First-principles data

Compound; Space group; measured; Theory; Result
monoclinic AgGeTaO₅; C2/c; -; r²SCAN; "calculated density 6.97 g/cm^3; cohesive energy per atom 5.68 eV/atom"
CaCuZn3Al; P-6m2; -; PBEsol; "calculated density 5.46 g/cm^3; DOS at the Fermi level 0.35 per eV per atom"
rhombohedral NaInSe₂; R-3m; a = 3.972, c = 20.89 Å (powder, X-ray diffraction); PBEsol; "calculated density 5.153 g/cm^3; average nearest-neighbor distance 2.824 Å; a-axis length 3.973 Å; cell length c 20.91 Å; mean bond length between the Se site and its 6 nearest neighbours 2.885 Å"
Nd2FeOs3B4; C2; -; PBE; "calculated density 10.84 g/cm^3; energy above the lowest-energy combination of other phases 25 meV per atom; DOS at the Fermi level 0.50 per eV per atom"